Within r2SCAN meta-GGA, full-Heusler Ni₂TiSn is found to have an unscreened Drude plasma frequency ħω_p of 3.76 eV, an energy of the lowest plasmon mode of 15.40 eV, an α_s (opaque sample) of 51 %, a luminous transmittance of a 10 nm thick film of 26 % and an average interband contribution to Im(ε) in the 800–2500 nm range of 21.
Within r2SCAN meta-GGA, TaTiSi (Cmcm) is found to have a volume of 15.8 Å³ per atom.
TiO2 (C2/m) was studied in DFT (PBEsol), where its lowest zone-center optical phonon frequency (negative if imaginary) equals 136.0 1/cm, its one-third of the trace of the high-frequency dielectric tensor equals 6.172 and its zero-frequency electronic refractive index (directional average) equals 2.484. When TiO2 (phase not stated) is measured, the refractive index is 2.72 (powder, at 589 nm, pigment). When TiO2 (rutile, P42/mnm) is measured, the electronic permittivity is 7.37 (weighted mean over directions).
Within rVV10, CaScIrPt (Amm2) (remark: doubtful) is found to have a N(E) within ~0.2 eV of E_F of 0.390 states/eV per atom and a mean Fermi speed of 4.657 10⁵ m/s.
Mn₃FeAsP₃ (Pm) was studied in r2SCAN meta-GGA, where its calculated electronic band gap equals 0.00 eV.
Within RS-DDH, kesterite-type CZGS is found to have a calculated width of the largest electronic gap close to E_F of 1.723 eV and a calculated electronic gap between occupied and empty levels of 1.723 eV. When it is measured, the band gap is 2.25 eV (single crystal, spectroscopic ellipsometry at room temperature).
Within r2SCAN meta-GGA, Ni₄In (I4/m) (remark: metallic, and in good metals electrons carry most of the heat) is found to have a ratio of bulk modulus to shear modulus of 2.82, a longitudinal elastic wave velocity (v_l) of 5.14 km/s, a S-wave velocity V_S of 2.53 km/s, an average elastic wave velocity v_m of 2.84 km/s, a θ_Debye of 366 K and a theoretical minimum κ_L of 1.1 W/m·K.
A Li-on-Be substitution in BeCdSn₂As₄ (I-42m) (1/5 substitution) was studied in HSE06 hybrid DFT (remark: doubtful: it includes the strain energy of another functional's geometry), where its substitution energy equals 0.69 eV.
Within r2SCAN+U, CsLi2UBr6 (C2/c) is found to have a nearest-neighbour bond length d(Li–Br) of 2.46 Å, a nearest-neighbour bond length d(U–Br) of 2.88 Å and a nearest-neighbour bond length d(Cs–Br) of 3.50 Å.
Within SevenNet-0 (machine-learned potential), Ga₃AlPN₃ (Pm) (+1.6% [100] uniaxial strain) is found to have a strain-induced change in total energy of 1.554 meV atom⁻¹ and a uniaxial stress σ (positive in tension) of 2.335 GPa.
Mg on Cu's site in Cu2SiS3 (Cmc21) (in the growth that favours it most) was studied in r2SCAN with HSE06 band edges, where its formation energy E_f of the defect with charge +1 for a Fermi level at the top of the valence band equals 0.00 eV.
Within r2SCAN meta-GGA, TiV₂PdN (P4/mmm) is found to have a magnetization M of 0.00 μB per atom.
Within r2SCAN + SOC, C12H6Br2Cu2FeN8 (C2/c) is found to have a valence-band spin splitting of 0.00 meV, a linear-in-k valence-band spin-splitting parameter of 0.00 eV Å, an energy separation of the spin-split conduction bands of 0.00 meV and a conduction band spin splitting parameter α_c of 0.00 eV Å.
AgPSe (Pnma) was studied in HSE06 hybrid DFT, where its N(E) within ~0.4 eV of E_F equals 0.064 states/eV per atom.
DyCr₂Si₂C (P4/mmm) (u: 5.3, double counting: fixed, bands: r2scan, kelvin: 600) was studied in r2SCAN+DMFT at 600 K with U = 5.3 eV and a fixed double counting, paramagnetic (remark: 4f levels left out; 4f moments left out), where its DMFT bandgap E_g in the PM phase equals 0.0 eV, its DMFT mass enhancement equals 1.42, its Sommerfeld coefficient γ per formula unit from DMFT equals 13.3 mJ/(mol K²), its largest long-lived local moment along one axis in paramagnetic DMFT equals 0.38 μ_B and its maximum instantaneous local moment along a single axis (DMFT) equals 1.87 μ_B.
Y₆CoIr (Pmc2₁) was studied in r2SCAN meta-GGA, where its d ln M/d ln V equals 3.91 and its bulk modulus equals 53.6 GPa.